DFT results

Formula	Space group	Case	expt.	Functional	Remark	Result
Sr2IrPd3Ge4	P-4m2	-	-	r2SCAN	-	5d orbital population per Ir atom (occupied states) 8.1; occupied Ir 5d band center relative to the Fermi level -2.97 eV; 4d orbital population per Pd atom (occupied states) 9.3; occupied Pd 4d band center relative to the Fermi level -3.65 eV; 4s orbital population per Ge atom (occupied states) 1.5; occupied Ge 4s band center relative to the Fermi level -8.81 eV
chalcopyrite In0.5Ga0.5P	-	at 300 K	-	r2SCAN	-	phonon thermal conductivity (κ_ph) 41 W/mK; isotopically pure lattice thermal conductivity 42 W/mK; lattice thermal conductivity of a polycrystal with 100 nm grains 11 W/mK; thermal diffusivity α (lattice only) 26 mm²/s; C_V per unit volume 1.61 MJ/(m³ K); specific-heat-weighted anharmonic phonon linewidth in percent of frequency 0.28
Cu5Au4Al	P-1, no. 2	-	-	r2SCAN	-	3d orbital population per Cu atom (occupied states) 9.8; occupied Cu 3d band center relative to the Fermi level -2.74 eV; 5d orbital population per Au atom (occupied states) 9.7; occupied Au 5d band center relative to the Fermi level -5.22 eV; 3p orbital population per Al atom (occupied states) 2.7; occupied Al 3p band center relative to the Fermi level -4.45 eV
C15 LuRh2	Fd-3m, no. 227	-	volume 16.58 Å³/atom (diffraction)	r2SCAN+rVV10	-	mean atomic volume 16.8 Å^3/atom
Ba4As2O(110) (I4/mmm)/LaOS(110) (Cmce) junction	-	-	-	r2SCAN+rVV10	-	separation work 1.21 J m-2; shortest interatomic distance across the interface 2.22 Å; interfacial dipole -0.10 eV
LaMn2O5	Pbam	-	-	r2SCAN+U	-	one-dimensional rms displacement of La atoms at 0 K 0.031 Å; one-dimensional rms displacement of Mn atoms at 0 K 0.036 Å; one-dimensional rms displacement of O atoms at 0 K 0.053 Å
La3Sc2Ga4	C2/m, no. 12	-	-	r2SCAN	-	stiffness matrix element C11 67.6 GPa; stiffness matrix element C12 40.1 GPa; stiffness matrix element C13 40.5 GPa; stiffness matrix element C22 113 GPa; stiffness matrix element C23 36.0 GPa; stiffness matrix element C33 102 GPa
Ir(100) (Fm-3m)/NbN(100) (Fm-3m) junction	-	-	-	r2SCAN+rVV10	-	separation work 4.30 J m-2; shortest interatomic distance across the interface 2.11 Å; ΔΦ (Ir relative to NbN) 2.60 eV
SrAgZnF6	C2/c	-	-	r2SCAN	-	zinc electric field gradient (V_zz) 3.43 ×10²¹ V/m²; EFG asymmetry (Zn) 0.26; Zn quadrupolar coupling magnitude 10.1 MHz; highest Zn NQR frequency 2.99 MHz
InGaMgO4	R3m, no. 160	-1.6% biaxial strain in the (0001) plane	-	revTPSS	-	mean atomic volume 11.7 Å^3/atom
Ca(BH4)2	P42/m	-	-	r2SCAN	without LO-TO splitting	highest optical phonon frequency at Γ 2489 cm^-1
C14H12O5S	P-1, no. 2	-	-	r2SCAN+rVV10	-	stiffness matrix element C45 -1.6 GPa; stiffness matrix element C46 -0.2 GPa; stiffness matrix element C56 0.5 GPa
TaNbAgS4	P3m1	sheet, 2 layers	-	HSE03+SOC	doubtful	electron work function 6.00 eV
SrYAu2Ga4	Amm2, no. 38	-	-	r2SCAN	-	modulus of elasticity in shear 48.0 GPa; elastic modulus 121 GPa; Poisson ratio (ν) 0.26; density 8.80 g/cm³; bulk modulus of elasticity 82.2 GPa; universal anisotropy index A^U 0.29
MgVRh	I4/mmm, no. 139	-	-	r2SCAN	-	magnesium electric field gradient (V_zz) 0.72 ×10²¹ V/m²; EFG asymmetry (Mg) 0.00; Mg quadrupolar coupling magnitude 3.44 MHz; highest Mg NQR frequency 1.03 MHz; vanadium electric field gradient (V_zz) 0.48 ×10²¹ V/m²; EFG asymmetry (V) 0.00
WO3	P21/c, no. 14	-	WO3 (yellow, P21/c): formation enthalpy -840 kJ/mol (298 K)	r2SCAN	-	E_f -2.31 eV per atom
GeO2(10-11) (P3121) with an AgYTe2(001) (P-421m) overlayer	-	-	-	r2SCAN+rVV10 with HSE06 band edges	-	valence band offset of AgYTe2 with respect to GeO2 3.87 eV
Hf3O2S4	C2/m, no. 12	-	-	r2SCAN+rVV10	-	mean atomic volume 18.9 Å^3/atom
ordered ZnS0.25Se0.5Te0.25	R3m, no. 160	-	-	SevenNet-l3i5 (machine-learned potential)	doubtful: this method may have relaxed the cell to another structure than the given one; without LO-TO splitting	highest optical phonon frequency at Γ 222 cm^-1
YCuSc4S8	R3m	-	-	r2SCAN	signs depend on the cell's orientation	piezoelectric matrix element e15 (stress-charge form) -0.10 C/m2; piezoelectric matrix element e22 (stress-charge form) 0.04 C/m2; piezoelectric matrix element e31 (stress-charge form) 0.00 C/m2; piezoelectric matrix element e33 (stress-charge form) 0.00 C/m2
K2NiF4-type Sr2VO4	-	-	-	PBEsol	-	mean density of states in a window of roughly ±0.2 eV centred on E_F 0.325 states/eV per atom; degree of spin polarisation around E_F 82.56 %; largest on-site spin moment 0.740 Bohr magnetons
MnNi2Al	Fm-3m	-	-	PBEsol	-	magnetization M 1.00 μB per atom
Lu5Si3 deposited on Si(001), with Mg segregated at the interface	-	-	-	r2SCAN with HSE06 band edges	this method failed its lab check	n-type Schottky barrier 0.19 eV; p-type Schottky barrier 0.93 eV
CeNi9Si2	I41/amd	-	-	r2SCAN	-	stiffness matrix element C11 307 GPa; stiffness matrix element C12 138 GPa; stiffness matrix element C13 136 GPa; stiffness matrix element C33 307 GPa; stiffness matrix element C44 73.9 GPa; stiffness matrix element C66 76.3 GPa